SO3 (sulfur trioxide) (P2_1/c) | r²SCAN+rVV10 | dω/dP of the highest-frequency phonon: 4.4 cm-1/GPa | mode Grüneisen parameter γ of the highest optical phonon: 0.04 | minimum of −∂ln ωi/∂ln V over modes with ωi ≥ 50 cm-1: 0.0 | bulk modulus of elasticity: 16 GPa
CaRh2Ge2 (I4/mmm) | r2SCAN meta-GGA | dω/dP of the highest-frequency phonon: 3.4 cm-1/GPa | mode Grüneisen parameter γ of the highest optical phonon: 1.43 | minimum of −∂ln ωi/∂ln V over modes with ωi ≥ 50 cm-1: 0.8 | bulk modulus of elasticity: 113 GPa
defect chalcopyrite CdAl2Te4 | r²SCAN+rVV10 | dω/dP of the highest-frequency phonon: 9.6 cm-1/GPa | mode Grüneisen parameter γ of the highest optical phonon: 0.95 | minimum of −∂ln ωi/∂ln V over modes with ωi ≥ 50 cm-1: 0.0 | bulk modulus of elasticity: 33 GPa
ordered In1.5Ga0.5O3 (Ia-3) | r2SCAN meta-GGA | dω/dP of the highest-frequency phonon: 5.5 cm-1/GPa | mode Grüneisen parameter γ of the highest optical phonon: 1.50 | minimum of −∂ln ωi/∂ln V over modes with ωi ≥ 50 cm-1: 0.2 | bulk modulus of elasticity: 177 GPa
GdCuO3 (R-3c) | r2SCAN meta-GGA | dω/dP of the highest-frequency phonon: 6.0 cm-1/GPa | mode Grüneisen parameter γ of the highest optical phonon: 1.85 | minimum of −∂ln ωi/∂ln V over modes with ωi ≥ 50 cm-1: 0.4 | bulk modulus of elasticity: 188 GPa
BaTiSi3O9 (P-6c2) | r2SCAN meta-GGA | dω/dP of the highest-frequency phonon: 7.1 cm-1/GPa | mode Grüneisen parameter γ of the highest optical phonon: 0.75 | minimum of −∂ln ωi/∂ln V over modes with ωi ≥ 50 cm-1: -1.4 | bulk modulus of elasticity: 120 GPa; vs measured: bulk modulus 117.9 GPa (benitoite, low-pressure hexagonal, single crystal, single-crystal X-ray diffraction compression)
Cd2SnGeAs4 (I-4) | r²SCAN+rVV10 | dω/dP of the highest-frequency phonon: 6.5 cm-1/GPa | mode Grüneisen parameter γ of the highest optical phonon: 1.52 | minimum of −∂ln ωi/∂ln V over modes with ωi ≥ 50 cm-1: -0.2 | bulk modulus of elasticity: 61 GPa
lacunar spinel AlMo4S8 (F-43m) | r2SCAN meta-GGA (remark: In frozen waves, with the same functional and other k-points, the mode nearest to the one at 170 cm⁻¹ lies at 156, so that frequency is doubtful) | dω/dP of the highest-frequency phonon: 2.2 cm-1/GPa | mode Grüneisen parameter γ of the highest optical phonon: 0.45 | minimum of −∂ln ωi/∂ln V over modes with ωi ≥ 50 cm-1: 0.4 | bulk modulus of elasticity: 98 GPa
half-Heusler MgNiSb | r2SCAN meta-GGA | dω/dP of the highest-frequency phonon: 5.0 cm-1/GPa | mode Grüneisen parameter γ of the highest optical phonon: 1.82 | minimum of −∂ln ωi/∂ln V over modes with ωi ≥ 50 cm-1: 1.82 | bulk modulus of elasticity: 93 GPa
Mg3MoO6 (R-3) | r2SCAN meta-GGA | dω/dP of the highest-frequency phonon: 5.2 cm-1/GPa | mode Grüneisen parameter γ of the highest optical phonon: 0.92 | minimum of −∂ln ωi/∂ln V over modes with ωi ≥ 50 cm-1: 0.73 | bulk modulus of elasticity: 145 GPa
Ag(AsF6)F (Pnma) | r2SCAN meta-GGA | dω/dP of the highest-frequency phonon: 5.4 cm-1/GPa | mode Grüneisen parameter γ of the highest optical phonon: 0.18 | minimum of −∂ln ωi/∂ln V over modes with ωi ≥ 50 cm-1: -2.4 | bulk modulus of elasticity: 25 GPa
LaFeSi (P4/nmm) | r2SCAN meta-GGA | dω/dP of the highest-frequency phonon: 5.6 cm-1/GPa | mode Grüneisen parameter γ of the highest optical phonon: 1.06 | minimum of −∂ln ωi/∂ln V over modes with ωi ≥ 50 cm-1: 0.67 | bulk modulus of elasticity: 61 GPa
BaNd2FeS5 (I4/mcm) | r2SCAN meta-GGA | dω/dP of the highest-frequency phonon: 15.6 cm-1/GPa | mode Grüneisen parameter γ of the highest optical phonon: 2.39 | minimum of −∂ln ωi/∂ln V over modes with ωi ≥ 50 cm-1: 0.7 | bulk modulus of elasticity: 67 GPa
YCr2Si2 (I4/mmm) | r2SCAN meta-GGA | dω/dP of the highest-frequency phonon: 5.1 cm-1/GPa | mode Grüneisen parameter γ of the highest optical phonon: 1.27 | minimum of −∂ln ωi/∂ln V over modes with ωi ≥ 50 cm-1: 1.2 | bulk modulus of elasticity: 100 GPa
LaCu2O4 (C2/c) | r2SCAN meta-GGA | dω/dP of the highest-frequency phonon: 4.5 cm-1/GPa | mode Grüneisen parameter γ of the highest optical phonon: 1.11 | minimum of −∂ln ωi/∂ln V over modes with ωi ≥ 50 cm-1: 0.07 | bulk modulus of elasticity: 152 GPa
Cs5CdNi4F15 (P6_3/mmc) | r²SCAN+U | dω/dP of the highest-frequency phonon: 15.3 cm-1/GPa | mode Grüneisen parameter γ of the highest optical phonon: 1.52 | minimum of −∂ln ωi/∂ln V over modes with ωi ≥ 50 cm-1: 0.1 | bulk modulus of elasticity: 48 GPa
Cu2ZnSiSeS3 (Cm) | r2SCAN meta-GGA | dω/dP of the highest-frequency phonon: 7.1 cm-1/GPa | mode Grüneisen parameter γ of the highest optical phonon: 1.21 | minimum of −∂ln ωi/∂ln V over modes with ωi ≥ 50 cm-1: -0.6 | bulk modulus of elasticity: 84 GPa
MnSeS (R3m) | r²SCAN+rVV10 | dω/dP of the highest-frequency phonon: 4.3 cm-1/GPa | mode Grüneisen parameter γ of the highest optical phonon: 0.35 | minimum of −∂ln ωi/∂ln V over modes with ωi ≥ 50 cm-1: 0.28 | bulk modulus of elasticity: 30 GPa
Ba7Ag(BO3)6 (P-1) | r2SCAN meta-GGA | dω/dP of the highest-frequency phonon: 4.9 cm-1/GPa | mode Grüneisen parameter γ of the highest optical phonon: 0.22 | minimum of −∂ln ωi/∂ln V over modes with ωi ≥ 50 cm-1: -0.08 | bulk modulus of elasticity: 59 GPa
Cu3TaTe4 (P-43m) | r²SCAN+rVV10 | dω/dP of the highest-frequency phonon: 2.2 cm-1/GPa | mode Grüneisen parameter γ of the highest optical phonon: 0.38 | minimum of −∂ln ωi/∂ln V over modes with ωi ≥ 50 cm-1: -0.3 | bulk modulus of elasticity: 38 GPa
Cs3MnBr5 (I4/mcm) | r²SCAN+U+rVV10 | dω/dP of the highest-frequency phonon: 5.8 cm-1/GPa | mode Grüneisen parameter γ of the highest optical phonon: 0.34 | minimum of −∂ln ωi/∂ln V over modes with ωi ≥ 50 cm-1: 0.31 | bulk modulus of elasticity: 14 GPa
ScCo3C (Pm-3m) | r2SCAN meta-GGA | dω/dP of the highest-frequency phonon: 6.0 cm-1/GPa | mode Grüneisen parameter γ of the highest optical phonon: 1.74 | minimum of −∂ln ωi/∂ln V over modes with ωi ≥ 50 cm-1: -0.1 | bulk modulus of elasticity: 180 GPa
Ag2Al2SeS3 (C2) | r2SCAN meta-GGA | dω/dP of the highest-frequency phonon: 9.1 cm-1/GPa | mode Grüneisen parameter γ of the highest optical phonon: 1.38 | minimum of −∂ln ωi/∂ln V over modes with ωi ≥ 50 cm-1: 0.48 | bulk modulus of elasticity: 67 GPa
Ba3Ir2O9 (R-3c) | r2SCAN meta-GGA | dω/dP of the highest-frequency phonon: 4.0 cm-1/GPa | mode Grüneisen parameter γ of the highest optical phonon: 0.41 | minimum of −∂ln ωi/∂ln V over modes with ωi ≥ 50 cm-1: 0.06 | bulk modulus of elasticity: 77 GPa
M-LiTa3O8 | r2SCAN meta-GGA | dω/dP of the highest-frequency phonon: 3.2 cm-1/GPa | mode Grüneisen parameter γ of the highest optical phonon: 0.42 | minimum of −∂ln ωi/∂ln V over modes with ωi ≥ 50 cm-1: -0.4 | bulk modulus of elasticity: 119 GPa
SrPt2Ge2 (P4/nmm) | r2SCAN meta-GGA | dω/dP of the highest-frequency phonon: 4.0 cm-1/GPa | mode Grüneisen parameter γ of the highest optical phonon: 2.08 | minimum of −∂ln ωi/∂ln V over modes with ωi ≥ 50 cm-1: 0.5 | bulk modulus of elasticity: 110 GPa
SrNb4O11 (P6_322) | r2SCAN meta-GGA | dω/dP of the highest-frequency phonon: 5.0 cm-1/GPa | mode Grüneisen parameter γ of the highest optical phonon: 0.97 | minimum of −∂ln ωi/∂ln V over modes with ωi ≥ 50 cm-1: -1.86 | bulk modulus of elasticity: 173 GPa
Ca2BiO2(AsO4) (Cmc2_1) | r2SCAN meta-GGA | dω/dP of the highest-frequency phonon: 4.3 cm-1/GPa | mode Grüneisen parameter γ of the highest optical phonon: 0.34 | bulk modulus of elasticity: 66 GPa
Sc2Ni2Sn (P4/mbm) | r2SCAN meta-GGA | dω/dP of the highest-frequency phonon: 3.2 cm-1/GPa | mode Grüneisen parameter γ of the highest optical phonon: 1.50 | minimum of −∂ln ωi/∂ln V over modes with ωi ≥ 50 cm-1: 1.0 | bulk modulus of elasticity: 111 GPa
Pb3ZrTi2O9 (Pmm2) | r2SCAN meta-GGA | dω/dP of the highest-frequency phonon: -6.3 cm-1/GPa | mode Grüneisen parameter γ of the highest optical phonon: -0.61 | bulk modulus of elasticity: 71 GPa
InGa3N4 (P-43m) | r2SCAN meta-GGA | dω/dP of the highest-frequency phonon: 4.4 cm-1/GPa | mode Grüneisen parameter γ of the highest optical phonon: 1.17 | minimum of −∂ln ωi/∂ln V over modes with ωi ≥ 50 cm-1: 0.0 | bulk modulus of elasticity: 179 GPa
Cu2SiS3 (Cmc2_1) | r2SCAN meta-GGA | dω/dP of the highest-frequency phonon: 6.0 cm-1/GPa | mode Grüneisen parameter γ of the highest optical phonon: 0.96 | minimum of −∂ln ωi/∂ln V over modes with ωi ≥ 50 cm-1: -0.1 | bulk modulus of elasticity: 88 GPa